DFT results

According to DFT (r2SCAN), Sn2In3Mg [Cmmm] has a field gradient Vzz (Mg) of 0.23 ×10²¹ V/m², a field gradient's asymmetry (Mg) of 0.78, a quadrupole coupling size (Mg) of 1.12 MHz, a highest NQR line (Mg) of 0.307 MHz, a field gradient Vzz (Sn) of -4.34 ×10²¹ V/m² and a field gradient's asymmetry (Sn) of 0.30.
At the r2SCAN+rVV10 level, LaSbSe [Imm2] shows an interband ε2 (3 eV) of 7.9 and an interband ε2 (5 eV) of 8.7.
According to r2SCAN+U, Yb2CoS2O14Te2 [P-1] has a net magnetic moment of 0.05 μB/atom.
At the hybrid DFT (HSE06) level, RhInF6 [C2/m] shows a theoretical band gap of 4.01 eV.
According to hybrid DFT (HSE06), PdTeO4 [C2/c] has a theoretical smallest direct gap of 2.104 eV.
According to r2SCAN+rVV10, C12H20Cl8N2Ni3O2 [P-1] has an elastic constant (C45) of -0.2 GPa, an elastic constant (C46) of 0.1 GPa and an elastic constant (C56) of -1.4 GPa.
According to r2SCAN+rVV10, a film of FeF2(001) (P42/mnm) on SrSe(100) (Fm-3m) has a work of separation of 1.56 J/m², a shortest distance across of 2.45 Å and an interface dipole of 0.589 eV.
According to the study of adsorption in BEEF-vdW (on RPBE's structures), Cr8Se13 (100) [C2/m] (slab: large) has a spread of the adsorption energy of H over BEEF-vdW's ensemble of 0.10 eV, a spread of the adsorption energy of OH over BEEF-vdW's ensemble of 0.12 eV and a spread of the adsorption energy of H less that of OH over BEEF-vdW's ensemble of 0.10 eV.
At the r2SCAN + SOC level, KRbGeSe2S [C2/m] shows a r2SCAN gap with the coupling of 1.79 eV.
At the DFT (r2SCAN) level, MnCu2Na2S4 [C2/m] shows a quadrupole coupling size (Cu) of 19.6 MHz, a highest NQR line (Cu) of 10.8 MHz, a field gradient Vzz (Mn) of 1.24 ×10²¹ V/m², a field gradient's asymmetry (Mn) of 0.88, a quadrupole coupling size (Mn) of 9.89 MHz and a highest NQR line (Mn) of 2.67 MHz.
At the r2SCAN + SOC level, ordered CsBa0.5Sr0.5F3 [P21/c] shows a valence spin splitting of 0.00 meV, a valence spin splitting coefficient α of 0.00 eV Å, a conduction spin splitting of 0.00 meV and a conduction spin splitting coefficient α of 0.00 eV Å.
At the DFT-PBEsol level, CrCa2O4 [I4/mmm] shows a net magnetic moment of 0.26 μB/atom.
At the r2SCAN+rVV10 level, Sc12Ni6Al [Im-3] shows a bulk modulus of 84 GPa.
According to DFT-PBEsol, Rb2GaH5 [I4mm] has a formation energy of -0.15 eV/atom.
According to DFT (r2SCAN), C54 Al2Ru (biaxial ε∥ = +1%, (001) plane) has a lattice constant a of 4.754 Å, a lattice constant b of 8.059 Å, a lattice constant c of 8.741 Å, a density of 6.150 g/cm³, a mean distance to the nearest neighbour of 2.566 Å and a shortest distance from Ru to its first shell of neighbours of 2.566 Å. In experiments on Al2Ru (Fddd), a = 4.716, b = 8.011, c = 8.788 Å (powder, X-ray Rietveld refinement, on the paper's own axes). In experiments on unstrained Al2Ru (Fddd), the density is 6.206 g/cm³ (X-ray).
At the r2SCAN+rVV10 level, TeO3 [C2/m] (at 600 kelvin) shows a median free path (heat carriers) of 56 nm, a median speed (heat carriers) of 4.6 km/s and a median lifetime (heat carriers) of 15 ps.
According to hybrid DFT (HSE06), a pair made of a zinc atom occupying an aluminum lattice site and an oxygen vacancy in alpha-Al2O3 has a binding energy (positive if they attract) (Fermi level at the valence band's top) of 0.24 eV, a binding energy (positive if they attract) (Fermi level at mid-gap) of 1.32 eV, a binding energy (positive if they attract) (Fermi level at the conduction band's bottom) of 0.88 eV and a binding energy (positive if they attract) (between neutral defects) of 4.27 eV.
According to DFT-PBEsol, Bi2AuSm [P4/nmm] (remark: 4f levels left out) has a theoretical band gap of 0.00 eV.
At the r2SCAN+U shifted to the HSE06 gap level, CaMn3O5 [P21/m] shows a refractive index at long wavelengths of 3.71, an electronic permittivity of 13.8, a refractive index at 589 nm of 1.98, a birefringence at long wavelengths of 2.572, a birefringence at 589 nm of 1.396 and an onset of direct absorption at 1 per μm of 0.63 eV.
According to HSE06+D3, rhombohedral Se [R-3] (under 3 GPa) has a volume of 24.1 Å³/atom. When Se (R-3) at ambient pressure is measured, the volume is 27.51 Å³/atom (diffraction).
At the DFT (r2SCAN) level, Li6B4O9 [P21/c] shows a hole mass (at 7° from the normal to the ab plane) of 8.3 m_e and a hole mass (at 7° from a) of 14 m_e.
At the DFT (r2SCAN) level, tetragonal Heusler SnFeRh2 shows a formation energy of -0.38 eV/atom.
At the DFT (r2SCAN) level, AuCu3Ba2Sb4 (100) [P-4m2] (terminated by BaCuAuSb2 over BaCu2Sb2) shows a work function of 3.88 eV.
At the DFT (r2SCAN) level, AlMnGe [Pnma] shows a mean spins with what they induce (Mn) of 2.69 μB.